First-principles data

Crystal & Space group & Case & Theory & Remark & Result & lab value \\
\hline
CaPdF4 & I4/mcm & at 600 K & r²SCAN & - & lattice thermal conductivity κ_L in the a direction 2.8 W m-1 K-1; b-axis lattice thermal conductivity 2.8 W m-1 K-1; phonon thermal conductivity parallel to c 3.6 W m-1 K-1 & - \\
MnTaO4 & C2/m, no. 12 & temp. 600 K & r²SCAN+U & - & lattice thermal conductivity κ_L 3.9 W m-1 K-1; k_L (no isotope scattering) 3.9 W m-1 K-1; phonon thermal conductivity κ_ph in grains of size 100 nm 3.0 W m-1 K-1; phonon thermal diffusivity D_ph 1.3 mm²/s; constant-volume heat capacity 2.97 MJ/(m³ K); anharmonic phonon linewidth as a percentage of phonon frequency (weighted by heat capacity) 5.8 & - \\
Hg2As3Br & C2/c & at 300 K & r²SCAN+rVV10 & - & lattice thermal conductivity κ_L in the a direction 1.3 W m-1 K-1; b-axis lattice thermal conductivity 1.0 W m-1 K-1; phonon thermal conductivity parallel to c 0.91 W m-1 K-1 & - \\
ZnGeN2 & I-42d & at 300 K & r²SCAN & - & lattice thermal conductivity κ_L 64 W m-1 K-1; k_L (no isotope scattering) 70 W m-1 K-1; phonon thermal conductivity κ_ph in grains of size 100 nm 19 W m-1 K-1; phonon thermal diffusivity D_ph 25 mm²/s; constant-volume heat capacity 2.59 MJ/(m³ K); anharmonic phonon linewidth as a percentage of phonon frequency (weighted by heat capacity) 0.65 & - \\
6H-perovskite Ba3FeRu2O9 & - & temp. 300 K & r²SCAN+U & metallic, and in good metals electrons carry most of the heat; the lattice part leaves out scattering by electrons, so may be too high & lattice thermal conductivity κ_L in the a direction 3.6 W m-1 K-1; b-axis lattice thermal conductivity 3.6 W m-1 K-1; phonon thermal conductivity parallel to c 3.7 W m-1 K-1 & - \\
Ti2VO4 & Fdd2, no. 43 & temp. 300 K & r²SCAN+U & - & lattice thermal conductivity κ_L in the a direction 9.7 W m-1 K-1; b-axis lattice thermal conductivity 8.4 W m-1 K-1; phonon thermal conductivity parallel to c 13 W m-1 K-1 & - \\
GdGaGe2O7 & P2_1/c, no. 14 & temp. 600 K & r²SCAN & - & lattice thermal conductivity κ_L in the a direction 2.2 W m-1 K-1; b-axis lattice thermal conductivity 2.9 W m-1 K-1; phonon thermal conductivity parallel to c 2.3 W m-1 K-1 & - \\
barium zincate & P3_121, no. 152 & temp. 300 K & r²SCAN & - & lattice thermal conductivity κ_L 2.8 W m-1 K-1; k_L (no isotope scattering) 2.9 W m-1 K-1; phonon thermal conductivity κ_ph in grains of size 100 nm 1.9 W m-1 K-1; phonon thermal diffusivity D_ph 1.3 mm²/s; constant-volume heat capacity 2.14 MJ/(m³ K); anharmonic phonon linewidth as a percentage of phonon frequency (weighted by heat capacity) 3.2 & - \\
Cs3TaSe4 & Pnma, no. 62 & temp. 300 K & r²SCAN+rVV10 & - & lattice thermal conductivity κ_L in the a direction 0.23 W m-1 K-1; b-axis lattice thermal conductivity 0.24 W m-1 K-1; phonon thermal conductivity parallel to c 0.21 W m-1 K-1 & - \\
RbLaMo2O8 & P4/nnc, no. 126 & temp. 300 K & r²SCAN & - & lattice thermal conductivity κ_L 1.8 W m-1 K-1; k_L (no isotope scattering) 1.8 W m-1 K-1; phonon thermal conductivity κ_ph in grains of size 100 nm 1.6 W m-1 K-1; phonon thermal diffusivity D_ph 0.93 mm²/s; constant-volume heat capacity 1.95 MJ/(m³ K); anharmonic phonon linewidth as a percentage of phonon frequency (weighted by heat capacity) 2.9 & - \\
BaTiTeO6 & P-31c & at 300 K & r²SCAN & - & lattice thermal conductivity κ_L 4.8 W m-1 K-1; k_L (no isotope scattering) 4.8 W m-1 K-1; phonon thermal conductivity κ_ph in grains of size 100 nm 3.6 W m-1 K-1; phonon thermal diffusivity D_ph 2.4 mm²/s; constant-volume heat capacity 2.04 MJ/(m³ K); anharmonic phonon linewidth as a percentage of phonon frequency (weighted by heat capacity) 1.7 & - \\
CuMg30AlO32 & P4/mmm & at 600 K & r²SCAN & - & lattice thermal conductivity κ_L 11 W m-1 K-1; k_L (no isotope scattering) 11 W m-1 K-1; phonon thermal conductivity κ_ph in grains of size 100 nm 7.3 W m-1 K-1; phonon thermal diffusivity D_ph 2.7 mm²/s; constant-volume heat capacity 4.11 MJ/(m³ K); anharmonic phonon linewidth as a percentage of phonon frequency (weighted by heat capacity) 2.4 & - \\
MnAlCrO4 & Imma, no. 74 & temp. 600 K & r²SCAN+U & - & lattice thermal conductivity κ_L in the a direction 11 W m-1 K-1; b-axis lattice thermal conductivity 12 W m-1 K-1; phonon thermal conductivity parallel to c 11 W m-1 K-1 & - \\
Fe5O8 & C2/m, no. 12 & temp. 600 K & r²SCAN+U & - & lattice thermal conductivity κ_L in the a direction 2.7 W m-1 K-1; b-axis lattice thermal conductivity 3.7 W m-1 K-1; phonon thermal conductivity parallel to c 3.7 W m-1 K-1 & - \\
NaErS2 & R-3m, no. 166 & temp. 600 K & r²SCAN & - & lattice thermal conductivity κ_L 2.0 W m-1 K-1; k_L (no isotope scattering) 2.1 W m-1 K-1; phonon thermal conductivity κ_ph in grains of size 100 nm 1.7 W m-1 K-1; phonon thermal diffusivity D_ph 1.1 mm²/s; constant-volume heat capacity 1.84 MJ/(m³ K); anharmonic phonon linewidth as a percentage of phonon frequency (weighted by heat capacity) 4.8 & - \\
Ba2HI2F & P-4m2 & at 300 K & r²SCAN+rVV10 & - & lattice thermal conductivity κ_L 2.2 W m-1 K-1; k_L (no isotope scattering) 2.2 W m-1 K-1; phonon thermal conductivity κ_ph in grains of size 100 nm 1.8 W m-1 K-1; phonon thermal diffusivity D_ph 1.7 mm²/s; constant-volume heat capacity 1.27 MJ/(m³ K); anharmonic phonon linewidth as a percentage of phonon frequency (weighted by heat capacity) 2.6 & - \\
GaCrF6 & R-3, no. 148 & temp. 300 K & r²SCAN+U & - & lattice thermal conductivity κ_L in the a direction 11 W m-1 K-1; b-axis lattice thermal conductivity 11 W m-1 K-1; phonon thermal conductivity parallel to c 18 W m-1 K-1 & - \\
PbTa4O11 & R32, no. 155 & temp. 300 K & r²SCAN & - & lattice thermal conductivity κ_L in the a direction 1.5 W m-1 K-1; b-axis lattice thermal conductivity 1.5 W m-1 K-1; phonon thermal conductivity parallel to c 2.5 W m-1 K-1 & - \\
Zr5Te6 & P-3m1, no. 164 & temp. 600 K & r²SCAN+rVV10 & metallic, and in good metals electrons carry most of the heat; the lattice part leaves out scattering by electrons, so may be too high & lattice thermal conductivity κ_L in the a direction 0.66 W m-1 K-1; b-axis lattice thermal conductivity 0.66 W m-1 K-1; phonon thermal conductivity parallel to c 1.1 W m-1 K-1 & - \\
huntite-type dysprosium aluminium borate & - & temp. 300 K & r²SCAN & - & lattice thermal conductivity κ_L in the a direction 9.9 W m-1 K-1; b-axis lattice thermal conductivity 9.9 W m-1 K-1; phonon thermal conductivity parallel to c 10 W m-1 K-1 & - \\
Sr5Ag2O8 & I4/mmm, no. 139 & temp. 600 K & r²SCAN & - & lattice thermal conductivity κ_L 2.5 W m-1 K-1; k_L (no isotope scattering) 2.5 W m-1 K-1; phonon thermal conductivity κ_ph in grains of size 100 nm 2.1 W m-1 K-1; phonon thermal diffusivity D_ph 0.93 mm²/s; constant-volume heat capacity 2.65 MJ/(m³ K); anharmonic phonon linewidth as a percentage of phonon frequency (weighted by heat capacity) 6.0 & - \\
ordered Ge0.25Si0.75O2 & P3_221, no. 154 & temp. 600 K & r²SCAN & - & lattice thermal conductivity κ_L 2.7 W m-1 K-1; k_L (no isotope scattering) 2.7 W m-1 K-1; phonon thermal conductivity κ_ph in grains of size 100 nm 2.3 W m-1 K-1; phonon thermal diffusivity D_ph 0.97 mm²/s; constant-volume heat capacity 2.73 MJ/(m³ K); anharmonic phonon linewidth as a percentage of phonon frequency (weighted by heat capacity) 4.1 & - \\
aeschynite-type YCrWO6 & - & temp. 300 K & r²SCAN+U & - & lattice thermal conductivity κ_L 8.3 W m-1 K-1; k_L (no isotope scattering) 8.4 W m-1 K-1; phonon thermal conductivity κ_ph in grains of size 100 nm 4.9 W m-1 K-1; phonon thermal diffusivity D_ph 3.1 mm²/s; constant-volume heat capacity 2.67 MJ/(m³ K); anharmonic phonon linewidth as a percentage of phonon frequency (weighted by heat capacity) 1.2 & - \\
cadmium telluride & - & temp. 300 K & r²SCAN+rVV10 & - & lattice thermal conductivity κ_L 5.6 W m-1 K-1; k_L (no isotope scattering) 5.7 W m-1 K-1; phonon thermal conductivity κ_ph in grains of size 100 nm 2.5 W m-1 K-1; phonon thermal diffusivity D_ph 4.8 mm²/s; constant-volume heat capacity 1.17 MJ/(m³ K); anharmonic phonon linewidth as a percentage of phonon frequency (weighted by heat capacity) 2.7 & thermal conductivity 7.5 W/(m K) (300 K) \\
AgZnNi2F8 & C2/m, no. 12 & temp. 600 K & r²SCAN+U & - & lattice thermal conductivity κ_L in the a direction 2.3 W m-1 K-1; b-axis lattice thermal conductivity 2.2 W m-1 K-1; phonon thermal conductivity parallel to c 2.7 W m-1 K-1 & - \\
Sr5CaSe6 & C2/m, no. 12 & temp. 600 K & r²SCAN+rVV10 & - & lattice thermal conductivity κ_L in the a direction 4.2 W m-1 K-1; b-axis lattice thermal conductivity 4.0 W m-1 K-1; phonon thermal conductivity parallel to c 4.2 W m-1 K-1 & - \\
BaCu2CoSe4 & Ama2 & at 300 K & r²SCAN & metallic, and in good metals electrons carry most of the heat; the lattice part leaves out scattering by electrons, so may be too high & lattice thermal conductivity κ_L 1.4 W m-1 K-1; k_L (no isotope scattering) 1.4 W m-1 K-1; phonon thermal conductivity κ_ph in grains of size 100 nm 1.0 W m-1 K-1; phonon thermal diffusivity D_ph 0.84 mm²/s; constant-volume heat capacity 1.62 MJ/(m³ K); anharmonic phonon linewidth as a percentage of phonon frequency (weighted by heat capacity) 2.5 & - \\
Ca2MoN3 & P-1, no. 2 & temp. 600 K & r²SCAN & - & lattice thermal conductivity κ_L 2.1 W m-1 K-1; k_L (no isotope scattering) 2.1 W m-1 K-1; phonon thermal conductivity κ_ph in grains of size 100 nm 1.8 W m-1 K-1; phonon thermal diffusivity D_ph 0.80 mm²/s; constant-volume heat capacity 2.56 MJ/(m³ K); anharmonic phonon linewidth as a percentage of phonon frequency (weighted by heat capacity) 6.3 & - \\
Sr3BCNCl2 & Pnma & at 600 K & r²SCAN & - & lattice thermal conductivity κ_L 0.91 W m-1 K-1; k_L (no isotope scattering) 0.92 W m-1 K-1; phonon thermal conductivity κ_ph in grains of size 100 nm 0.88 W m-1 K-1; phonon thermal diffusivity D_ph 0.51 mm²/s; constant-volume heat capacity 1.77 MJ/(m³ K); anharmonic phonon linewidth as a percentage of phonon frequency (weighted by heat capacity) 7.4 & - \\
Y2CoGeO6 & P21/c & at 600 K & r²SCAN+U & - & lattice thermal conductivity κ_L in the a direction 3.3 W m-1 K-1; b-axis lattice thermal conductivity 3.4 W m-1 K-1; phonon thermal conductivity parallel to c 3.4 W m-1 K-1 & - \\
La3ScO6 & R-3, no. 148 & temp. 300 K & r²SCAN & - & lattice thermal conductivity κ_L 5.4 W m-1 K-1; k_L (no isotope scattering) 5.4 W m-1 K-1; phonon thermal conductivity κ_ph in grains of size 100 nm 3.2 W m-1 K-1; phonon thermal diffusivity D_ph 2.5 mm²/s; constant-volume heat capacity 2.12 MJ/(m³ K); anharmonic phonon linewidth as a percentage of phonon frequency (weighted by heat capacity) 2.7 & - \\
Sr3SeS2 & P-3m1, no. 164 & temp. 600 K & r²SCAN+rVV10 & - & lattice thermal conductivity κ_L 3.7 W m-1 K-1; k_L (no isotope scattering) 3.7 W m-1 K-1; phonon thermal conductivity κ_ph in grains of size 100 nm 2.8 W m-1 K-1; phonon thermal diffusivity D_ph 2.5 mm²/s; constant-volume heat capacity 1.45 MJ/(m³ K); anharmonic phonon linewidth as a percentage of phonon frequency (weighted by heat capacity) 2.4 & - \\